DFT results

We ran r2SCAN on tetragonal tin monophosphide in P4/mmm, no. 123 and found that its plasma frequency is 5.21 eV, its rms electron group velocity at EF is 10.0 ×10⁵ m/s, its product of resistivity and mean free path is 19.5 ×10⁻¹⁶ Ω m², its min. plasma freq. is 4.09 eV, its largest intraband plasma frequency is 5.69 eV and its figure of merit ρλ along the optimal transport axis is 15.6 ×10⁻¹⁶ Ω m².

When AgMg2InS4 in Cm is calculated with r2SCAN (remark: signs depend on the cell's orientation), the d11 is 5.6 pC/N, the d12 is -4.2 pC/N, the d13 is 0.5 pC/N, the d15 is 19.5 pC/N, the d24 is -6.9 pC/N and the d26 is -7.3 pC/N.

We ran r2SCAN on orthorhombic Sr8Pd3Pt2 in Cmmm, no. 65 and found that its heat of formation is -0.59 eV per atom.

When 4Hb-tantalum disulfide is calculated with r2SCAN+D3(BJ)-ATM, the DOS near EF (about ±0.4 eV) is 0.505 states/eV per atom.

When hexagonal Er2NiAs2 in P63/mmc, no. 194 is calculated with r2SCAN + spin-orbit coupling (remark: The undoped crystal's own electrons and holes change the coefficient by 10 μV/K or more up to 10²¹ per cm³ at 300 K, up to 10²¹ at 600 K and up to 10²¹ at 900 K, and the second set's often at heavier doping and lower temperature too. Those values, of which some even have their sign reversed, hang on the overlap, and on giving electrons and holes the same relaxation time. r2SCAN can close a real gap. In the DFT code and without spin-orbit coupling, HSE06 gives these bands no gap), the S (undoped, τ ∝ 1/DOS, 300 K) is 13 μV/K, the S (undoped, τ ∝ 1/DOS, 600 K) is 14 μV/K and the S (undoped, τ ∝ 1/DOS, 900 K) is 13 μV/K.

We ran r2SCAN+U on orthorhombic chromium phosphate in Pnma, no. 62 and found that its electron effective mass is 4.50 m_e.

When monoclinic C2H12B2N2 in P21/c, no. 14 is calculated with r2SCAN+rVV10, the hole band mass in a direction inclined at 11° to [100] is 2.4 m_e, the hole effective mass along the b axis is 3.2 m_e and the effective mass of holes at 11° to the ab-plane normal is 3.5 m_e.

When Rb3RuF6 in P-1 is calculated with HSE06, the theoretical minimum direct band gap is 2.74 eV.

We ran DD-RSH-CAM on a vacant Se site (Va_Se) in triclinic Ba2YAlSe5 in P-1, no. 2 (Wyckoff site 2i, x = 0.01, y = 0.76, z = 0.51) (remark: further charges may be stable) and found that its transition level ε(2+/0) measured from the VBM is 1.82 eV and its transition level ε(2+/0) measured down from the CBM is 1.21 eV.

When monoclinic SrCdZnO3 in P21/m, no. 11 is calculated with HSE06, the theoretical bandgap is 2.65 eV.

We ran HSE06 on Ag2CdGeS3Se in Cm and found that its min. optical phonon freq. at Γ (imag. as negative) is 39.17 cm-1.

When trigonal Ir2Al2Si in P-3m1, no. 164 is calculated with r2SCAN, the atomic volume is 15.0 Å^3/atom.

We ran r2SCAN on NiZr2N2 in I4/mmm and found that its N_3d(EF) of Ni in states/(eV·Ni atom) is 0.63, its N_4d(EF) of Zr in states/(eV·Zr atom) is 0.56 and its N_2p(EF) of N in states/(eV·N atom) is 0.057.

We ran r2SCAN on hexagonal RbLuO2 in P63/mmc, no. 194 and found that its magnitude of the Lu quadrupole coupling constant is 1609 MHz, its highest NQR transition frequency for Lu is 345 MHz, its Vzz(O) is -0.20 ×10²¹ V/m², its asymmetry parameter of the electric field gradient at O is 0.00, its magnitude of the O quadrupole coupling constant is 0.125 MHz and its highest NQR transition frequency for O is 0.037 MHz.

When Al (Fm-3m) is measured, the volume is 16.41 Å³/atom (diffraction). When hexagonal close-packed aluminum is calculated with HISS, the atomic volume is 16.2 Å^3/atom.

We ran rev-vdW-DF2 on rhombohedral SnGe2Te4 in R-3m, no. 166 and found that its atomic volume is 29.1 Å^3/atom.

We ran r2SCAN with HSE06 band edges on H in an interstitial position (H_i) in trigonal barium zinc niobate in P-3m1, no. 164 and found that its E_ZPL (hole capture, initial charge 0) is 3.89 eV, its Franck–Condon shift for hole capture at charge 0 is 0.82 eV, its average vibrational quantum for hole capture by a center of charge 0 is 77 meV, its lower bound to the Huang-Rhys S factor for hole capture at a centre in charge state 0 is 10.6, its classical barrier for nonradiative hole capture in charge state 0 is 2.88 eV and its emission maximum assuming radiative hole capture by a center of charge 0 is 3.07 eV.

When Fm-3m NaCl(110) on F-43m GaSb(110), fit 2 is calculated with r2SCAN+rVV10, the work of interfacial separation is 0.192 J/m², the shortest distance across the interface is 2.48 angstrom and the interface dipole (ID) is -0.783 eV.

When K3LaNd2Te6 in C2/m is calculated with r2SCAN+rVV10 shifted to the HSE06 gap, the refractive index at 589 nm normal to the ab plane is 2.60, the nb(589 nm) is 2.91 and the refractive index at 589 nm for light polarized along a is 2.91.

We ran HSE06+D3(BJ) on rhombohedral zirconium disulfide in R-3m, no. 166 and found that its min. optical phonon freq. at Γ (imag. as negative) is 169.9 cm-1.

We ran r2SCAN+rVV10 on the Cmcm InVO4(010)/P63/mmc MoS2(0001) interface and found that its work of interfacial separation is 0.264 J/m², its shortest distance across the interface is 3.01 angstrom and its interface dipole (ID) is 0.305 eV.

When MgGeIrO6 in P-31c is calculated with r2SCAN + spin-orbit coupling, the magnetocrystalline anisotropy K is 17.8 MJ/m³ and the E_MCA is 11 meV per magnetic atom.

When the I41md TaP(001)/P-62m TaN(10-11) interface is calculated with r2SCAN+rVV10, the shortest distance across the interface is 2.04 angstrom and the Φ(TaP) − Φ(TaN) is 0.47 eV.

We ran r2SCAN on tetragonal LaCeO2Te in I4mm, no. 107 and found that its valence band edge splitting ΔEv between spin channels is 1.30 eV and its energy of the other spin channel's band edge above the conduction band minimum is 0.51 eV.

We ran r2SCAN on monoclinic NbPd2Au6 in C2/m, no. 12 and found that its abs. cross section per particle volume (small sphere in water, 400–700 nm) is 10 μm²/μm³ and its abs. cross section per particle volume (small sphere in water, 700–1350 nm) is 4.0 μm²/μm³.

We ran HSE06 on Sb substituting for Al in NiAl2O4 in I41/amd (1 in 8) and found that its total magnetic moment per cell is 6.102 Bohr magnetons and its highest spin moment of any atom is 1.430 Bohr magnetons.

When rhombohedral titanium nitride in R3m, no. 160 is calculated with r2SCAN+SOC, the DOS near EF (about ±0.2 eV) is 0.187 states/eV per atom and the mean carrier speed at the Fermi energy is 2.663 10⁵ m/s.

When trigonal Hf2N2S in P-3m1, no. 164 is calculated with r2SCAN, the number of 5d electrons per hafnium atom in filled states is 2.0, the occupied Hf 5d band centre relative to the VBM is -3.93 eV, the number of 2p electrons per nitrogen atom in filled states is 4.1, the occupied N 2p band centre relative to the VBM is -3.37 eV, the number of 3p electrons per sulfur atom in filled states is 4.8 and the occupied S 3p band centre relative to the VBM is -3.16 eV.

We ran r2SCAN on Cr6GaSi in Pm-3 and found that its imaginary dielectric function ε2 (interband only) at 0.5 eV is 62, its imaginary dielectric function ε2 (interband only) at 0.75 eV is 36, its imaginary dielectric function ε2 (interband only) at 1 eV is 30, its imaginary dielectric function ε2 (interband only) at 1.25 eV is 34, its imaginary dielectric function ε2 (interband only) at 1.5 eV is 33 and its imaginary dielectric function ε2 (interband only) at 2 eV is 26.

When CaMg2Sb2 in P-3m1 is calculated with r2SCAN and r2SCAN+rVV10, the ε(0) is 14.6.

When orthorhombic NiGeP in Pmn21, no. 31 is calculated with r2SCAN, the atomic volume is 14.4 Å^3/atom.

We ran r2SCAN+rVV10 on BOS in P1 and found that its first-order pressure coefficient of the electronic gap is -328 meV/GPa, its theoretical change in band gap per unit volumetric strain is 4.95 eV, its theoretical hydrostatic deformation potential of the lowest direct gap (dE/d ln V) is -0.78 eV and its hydrostatic bulk modulus is 15.1 GPa.